compound & symmetry & system & functional & result \\
\hline
Zr0.05Ti0.95O2 & Pbca & random solid solution & HSE06 hybrid DFT & conduction band edge near k = (0.32, 0.04, 0) relative to the VBM 4.06 eV \\
monoclinic B5 Cd1 Eu1 O10 & P21/c & - & r²SCAN shifted to the HSE06 gap & refractive index n at 589 nm for polarisation normal to (100) 1.84; refractive index n along [010] at λ = 589 nm 1.88; refractive index along the c axis at 589 nm 1.90 \\
Nb3CoN & Cmcm & - & r²SCAN + spin-orbit coupling & MCA constant 0.54 MJ/m³; magnetic anisotropy energy (MAE) 0.23 meV per magnetic atom \\
monoclinic Br2 Cl6 Ga2 Mn1 & C2/m & - & r²SCAN+U+rVV10 & average Bader volume of Mn 11.5 Å^3; average Bader volume of Ga 11.4 Å^3; average Bader volume of Br 40.6 Å^3; average Bader volume of Cl 30.8 Å^3 \\
trigonal F6 Pt1 Sr1 & P-31c & - & r2SCAN meta-GGA & elastic constant C11 23.8 GPa; elastic constant C12 11.3 GPa; elastic constant C13 15.1 GPa; elastic constant C33 39.6 GPa; elastic constant C44 13.1 GPa; elastic constant C15 -8.2 GPa \\
triclinic Gd4 O12 Zr3 & P1 & - & r2SCAN meta-GGA & paramagnetic Curie temperature θ_p -13 K \\
monoclinic Mg2 S3 Zn1 & Cc & - & a hybrid's calculation of manganese's light (HSE06 ΔSCF on r²SCAN+U's structure, scaled to measurement) & E_em(Mn²⁺) 2.191 eV \\
La2InGa2 & Cmmm & - & r2SCAN meta-GGA & free-carrier plasma frequency 2.97 eV; root-mean-square Fermi velocity 4.14 ×10⁵ m/s; ρ_0λ product 24.6 ×10⁻¹⁶ Ω m²; minimum plasma energy ħω_p 2.43 eV; max. plasma freq. 3.69 eV; resistivity–mean free path product along the best axis 16.6 ×10⁻¹⁶ Ω m² \\
CdGeO3 ilmenite & - & - & G0W0 with spin-orbit coupling & calculated bandgap energy 3.74 eV \\
monoclinic I3 Rh1 & C2/m & - & r²SCAN+rVV10 & effective mass of holes at an angle of 14° to [101] 2.4 m0; effective mass of holes at an angle of 14° to [10−1] 4.1 m0; b-axis hole effective mass 4.2 m0 \\
tetragonal Mn2 Pt9 Sn1 & P4/mmm & - & r2SCAN meta-GGA & Mn 3d PDOS per atom integrated over occupied states 5.5; centroid of the occupied Mn 3d PDOS (E_F = 0) -2.89 eV; Pt 5d PDOS per atom integrated over occupied states 9.0; centroid of the occupied Pt 5d PDOS (E_F = 0) -3.43 eV; Sn 5s PDOS per atom integrated over occupied states 1.4; centroid of the occupied Sn 5s PDOS (E_F = 0) -8.19 eV \\
CdYCu4 & F-43m & - & r2SCAN meta-GGA & lowest zone-center optical phonon frequency (negative if imaginary) 111.8 cm⁻¹ \\
rhombohedral Cr1 Fe1 O8 P2 & R3 & - & r²SCAN+U & closest P–O contact distance 1.50 angstrom; closest Fe–O contact distance 1.90 angstrom; closest Cr–O contact distance 1.92 angstrom \\
AgMg2InSe4 & Cm & - & HSE06 + spin-orbit coupling & electrical conductivity per relaxation time σ/τ of the undoped material in its most conductive direction at 600 K 0.00013 ×10¹⁸ per Ω m s; electrical conductivity per relaxation time σ/τ of the undoped material in its most conductive direction at 900 K 0.0088 ×10¹⁸ per Ω m s; second-largest eigenvalue of the σ/τ tensor at zero doping and 600 K 7.7e-05 ×10¹⁸ per Ω m s; second-largest eigenvalue of the σ/τ tensor at zero doping and 900 K 0.0053 ×10¹⁸ per Ω m s; lowest principal conductivity over scattering time at 600 K without doping 5.8e-05 ×10¹⁸ per Ω m s; lowest principal conductivity over scattering time at 900 K without doping 0.0040 ×10¹⁸ per Ω m s \\
P4/mmm MnIr(101) on I41/amd TaBO4(110) & - & - & r²SCAN+rVV10 & minimum interfacial distance 1.92 angstrom; interface dipole Δ -0.464 eV \\
6H-Ba3NdRu2O9 & - & - & r²SCAN shifted to the HSE06 gap & static refractive index n(0) 2.39; ε_∞ 5.72; index of refraction at 589 nm 2.39; static electronic birefringence 0.294; optical anisotropy Δn (589 nm) 0.649; absorption threshold for vertical transitions at α = 1 μm⁻¹ 1.72 eV \\
rhombohedral GaF3 & - & - & r2SCAN meta-GGA & B/G ratio 0.86; longitudinal sound velocity v_L 4.93 km s⁻¹; S-wave velocity V_S 3.33 km s⁻¹; average elastic wave velocity v_m 3.64 km s⁻¹; characteristic Debye temperature Θ 480 K; minimum lattice contribution to the thermal conductivity 1.3 W/(m K) \\
BaSrPt & F-43m & (110) surface, 5.3 Å film & DFT (PBEsol) & surface energy σ 0.49 J/m2 \\
monoclinic K1 Mn1 Ni1 S3 & P21/m & - & r2SCAN meta-GGA & closest Ni–S contact distance 2.21 angstrom; closest Mn–S contact distance 2.37 angstrom; closest K–S contact distance 3.12 angstrom \\
Im-3m Nb(110) on Fm-3m Pd(111) & - & - & r²SCAN+rVV10 & ideal work of separation (W_sep) 5.15 J/m2; minimum interfacial distance 2.44 angstrom; contact potential V_c -0.67 eV \\
monoclinic Al3 C3 Sc4 Ta2 & C2/c & - & r2SCAN meta-GGA & worst-axis resistivity scaling figure of merit ρ_0 × λ 67.8 ×10⁻¹⁶ Ω m² \\
Sr3Pd2Sn9 & Immm & - & r2SCAN meta-GGA & spectral reflectance R(λ) at 450 nm 60 %; spectral reflectance R(λ) at 550 nm 60 %; spectral reflectance R(λ) at 633 nm 61 %; spectral reflectance R(λ) at 650 nm 62 % \\
cubic Pd3 S4 V1 & P-43m & - & r2SCAN meta-GGA & imaginary part of the interband dielectric function at 3 eV 9.8; imaginary part of the interband dielectric function at 5 eV 2.7 \\
cubic Ba2 Cd1 O6 Po1 & Fm-3m & - & HSE06 hybrid DFT & calculated bandgap energy 0.89 eV \\